First-principles data

CaPd<sub>4</sub>Ti<sub>2</sub>O<sub>13</sub> in P-1 | DFT (r2SCAN) | E<sub>f</sub>: -1.46 eV atom⁻¹
GdRh<sub>3</sub>Si<sub>2</sub> in P6/mmm | DFT (PBE) | ρ: 8.88 g/cc | E<sub>hull</sub> (compound itself excluded from the hull): 41 meV/atom | crystal binding energy relative to isolated atoms: 6.02 eV atom⁻¹ | D(E<sub>F</sub>): 0.26 per eV per atom
NbAl in I4<sub>1</sub>/amd | DFT (PBEsol) | resistivity ρ at 300 K: 24.0 uOhm cm
CsScV<sub>2</sub>O<sub>7</sub> in R3m | DFT (r2SCAN) | static k value: 10.4
Ga-doped Ge with a doping level of 10^19.8 cm⁻³ and a growth temperature of 900 °C | r2SCAN | common logarithm of the number of holes per cubic centimeter: 19.80 | log10 of the solubility limit in cm⁻³: 20.94 | supersaturation in energy terms: -0.798 eV
ordered W<sub>0.5</sub>Mo<sub>0.5</sub>O<sub>3</sub> in Pmc2<sub>1</sub>, freestanding sheet, 1 layer | rev-vdW-DF2 | cleavage energy E<sub>cl</sub>: 0.30 J m-2
sphalerite-type CdSe | DFT (PBE) | calculated E<sub>g</sub>: 0.50 eV; vs lab value: band gap = 1.7 eV (zincblende, 300 K)
ThTeO5 in C2/c | DFT (r2SCAN) | magnetic moment: 0.00 μB per atom
Sm2ZnGe2 in P4/mbm | a learned potential, at 300 K with vibrations, on a structure that the potential relaxed and DFT didn't | volume at 300 K from a machine-learned potential including vibrational effects: 22.29 Å³ per atom
TiSiO<sub>4</sub> in C2 | DFT (PBE) | calculated E<sub>g</sub>: 3.54 eV
KAgFe2Te4 in P2 | DFT (r2SCAN) | E<sub>f</sub>: -0.36 eV atom⁻¹
B2 ScPt in Pm-3m | DFT (PBE) | magnetic moment: 0.00 μB per atom
NaCrBr<sub>3</sub> in P-1 | r2SCAN+rVV10 | cell volume per atom: 26.8 Å³ per atom
BaGaSnH in P3m1, on the lattice of SrGaSnH | DFT (PBEsol) (remark: without LO-TO splitting) | ω<sub>max</sub>(Γ): 1197 cm⁻¹
hcp Re in P6<sub>3</sub>/mmc, at 5 GPa | rev-vdW-DF2 | cell volume per atom: 14.6 Å³ per atom; vs lab value: Re (P63/mmc) at ambient pressure: volume = 14.71 Å³/atom (diffraction)
Li<sub>2</sub>NiGa in F-43m | DFT (r2SCAN) | photon-energy span of the optically clear window above the lowest-lying plasmon mode: 0.00 eV | bandwidth of hyperbolic dispersion: 0.00 eV | CIELAB chroma: 9 | lightness in CIE L*a*b* colour space: 83 | a* (+ red, − green): 5 | yellowness (b*): 7